DFT results

When a neutral Zn vacancy (site 4 of 7) in HgZn7S8 (space group Cm) (32-atom cell) is calculated with r²SCAN, the mean outward shift of the defect site's first shell of neighbours is -0.014 Å and the largest shift of a host atom is 0.088 Å.

When Ti3P-type Ta3Si (at 600 K) is calculated with r²SCAN, the frequency below which heat is carried in 100 nm grains (50%) is 76 cm-1 and the frequency below which heat is carried in 100 nm grains (90%) is 136 cm-1.

We ran r2SCAN with HSE06 band edges on a Mg monovacancy in ordered Mg0.125Cd0.875O (space group P3m1, no. 156) (in the growth that favours it most) (remark: further charges may be stable) and found that its formation energy with Fermi level in mid gap is 4.54 eV.

We ran PET-MAD-S 1.6+D3(BJ) (machine-learned potential) on K5H4Br (space group Immm, no. 71) and found that its lowest optical phonon at the zone centre (negative if imaginary) is 12.38 cm⁻¹.

When Rb2GeBr2Cl4 (space group I4/mmm) is calculated with r2SCAN+rVV10, the electron density of states mass is 0.45 m_e, the effective density of conduction states at 300 K is 7.7e+18 per cm³, the distance to the next conduction band is 4.30 eV, the hole mass is 1.6 m_e, the hole density of states mass is 4.1 m_e and the effective density of valence states at 300 K is 2.1e+20 per cm³.

We ran r²SCAN on PuO2(SO4) (plutonyl(VI) sulfate) (space group P2_1/c, no. 14) and found that its magnetic moment is 0.25 μB/atom.

When GdFeO3 (space group Pnma) is calculated with LAK, the bulk modulus is 178 GPa. Experiment gives it a bulk modulus of 182.9 GPa (orthorhombic perovskite, single crystal, high-pressure single-crystal X-ray diffraction).

We ran HSE06+SOC on holes in Ca2WO5 (space group C2) and found that its Seebeck coefficient at 900 K (doping 1e+18 per cm³) is 818 μV/K, its Seebeck coefficient at 900 K (doping 1e+19 per cm³) is 620 μV/K, its Seebeck coefficient at 900 K (doping 1e+20 per cm³) is 422 μV/K and its Seebeck coefficient at 900 K (doping 1e+21 per cm³) is 227 μV/K.

We ran r2SCAN+SOC on MgCoTeO6 (space group P-31c, no. 163) and found that its magnetic anisotropy constant is 0.16 MJ/m³ and its magnetic anisotropy energy is 0.095 meV per magnetic atom.

When amorphous Hf57Ta37Zr6 oxide is calculated with r2SCAN+rVV10 (remark: a learned potential made the glass), the electronic dielectric constant is 4.35 and the static dielectric constant is 20.9.

We ran r²SCAN on Ca2Pd3Al4Si (space group P-4m2, no. 115) and found that its formation energy is -0.68 eV/atom.

When Sr3MnAs3 (space group Pnma, no. 62) is calculated with r2SCAN+rVV10, the states at the Fermi level is 0.28 per eV per atom.

We ran r²SCAN on Be2Al2Si2P5N (space group P1) (-3.6% uniaxial strain along [100]) and found that its lowest optical phonon at the zone centre (negative if imaginary) is 130.2 cm⁻¹.

We ran rev-vdW-DF2 on C (space group Fd-3m) (+2.4% uniaxial strain along [111]) and found that its volume is 5.8 Å³/atom. Experiment gives unstrained C (Fd-3m) a volume of 5.67 Å³/atom (313 K, diffraction).

We ran r2SCAN+D3(BJ) on BaBi2O4 (space group C2/m, no. 12) (at 4.5 GPa) and found that its calculated band gap is 2.91 eV.

We ran r2SCAN+SOC on electrons in BiInS3 (space group P21/m) (remark: The undoped crystal's own electrons and holes change the coefficient by 10 μV/K or more up to 10¹⁸ per cm³ at 900 K, and the second set's often at heavier doping and lower temperature too. Those values hang on the gap, and on giving electrons and holes the same relaxation time. r2SCAN usually makes a gap too narrow. HSE06 gives these bands a gap of 1.39 eV) and found that its highest power factor over relaxation time (300 K) is 3.4 ×10¹⁰ W/(m K² s), its highest power factor over relaxation time (600 K) is 9.3 ×10¹⁰ W/(m K² s) and its highest power factor over relaxation time (900 K) is 14 ×10¹⁰ W/(m K² s).

When Ta4InC3 (space group P6_3/mmc, no. 194) is calculated with r²SCAN, the absorption of a small sphere in water (400 to 700 nm) is 10 μm²/μm³ and the absorption of a small sphere in water (700 to 1350 nm) is 3.5 μm²/μm³.

We ran HSE on NdPaC2 (space group I4_1/amd, no. 141) (remark: 4f moments left out) and found that its magnetic moment is 0.00 μB/atom.

We ran r²SCAN on Ti2RuPt (space group Cmcm, no. 63) and found that its states at Fermi level with spin-orbit coupling is 0.68 per eV per atom and its cohesive energy with spin-orbit coupling is 5.99 eV/atom.

When ordered CuIn0.5Al0.5Se2 (space group I-42m, no. 121) is calculated with r²SCAN, the bulk modulus is 67 GPa.

When K2La2Ti3O10 (space group I4/mmm, no. 139) is calculated with r²SCAN, the bulk modulus is 116 GPa.

We ran r²SCAN on MgZrCoIn (space group F-43m, no. 216) (on the lattice of MgZrIrIn) and found that its bulk modulus is 0 GPa.

We ran r2SCAN+SOC on Li4PbNiO6 (space group C2, no. 5) and found that its valence spin splitting is 0.00 meV and its conduction spin splitting is 0.00 meV.

We ran HSE06+SOC on holes in ordered MgHf0.5Zr0.5N2 (space group P2/m, no. 10) and found that its Seebeck coefficient at 600 K (doping 1e+18 per cm³) is 697 μV/K, its Seebeck coefficient at 600 K (doping 1e+19 per cm³) is 499 μV/K, its Seebeck coefficient at 600 K (doping 1e+20 per cm³) is 306 μV/K and its Seebeck coefficient at 600 K (doping 1e+21 per cm³) is 133 μV/K.

We ran SevenNet-0 (machine-learned potential) on LiIr2Si (space group Fm-3m, no. 225) and found that its shear modulus (Hill average) is 65.03 GPa, its Young's modulus (Hill average) is 178.1 GPa, its elastic constant C11 is 283.9 GPa, its elastic constant C12 is 198.5 GPa, its elastic constant C44 is 86.23 GPa and its Poisson's ratio (Hill average) is 0.369.

When Cs3K2ScF9 (space group P-3m1, no. 164) is calculated with r²SCAN, the mean Bader basin volume (Cs) is 36.8 Å³, the mean Bader basin volume (K) is 17.6 Å³, the mean Bader basin volume (Sc) is 8.0 Å³ and the mean Bader basin volume (F) is 17.4 Å³.

When Ti2WAl2 (space group C2/m, no. 12) (at 10 GPa) is calculated with HSEsol, the calculated band gap is 0.00 eV.

We ran r²SCAN on RbNa2(CO3)2 (space group C2/m, no. 12) and found that its magnetisation is 0.072 T and its spin polarisation at Fermi level is -100 %.

When ordered In0.75Ga0.25Se0.5S0.5 (space group R3m, no. 160) (at 1.5 GPa) is calculated with HSE06+D3(BJ), the calculated smallest direct gap is 1.538 eV.

When Sc2PtAg (space group P4/mmm, no. 123) is calculated with r²SCAN, the bulk modulus is 112 GPa.

We ran r2SCAN+U on SrFe2(P2O7)2 (space group P-1) and found that its mean phonon frequency (Sr) is 107 cm-1, its mean phonon frequency (Fe) is 255 cm-1, its mean phonon frequency (P) is 641 cm-1 and its mean phonon frequency (O) is 520 cm-1.

When HfPd (space group Cmcm, no. 63) is calculated with r²SCAN, the volume is 18.5 Å³/atom.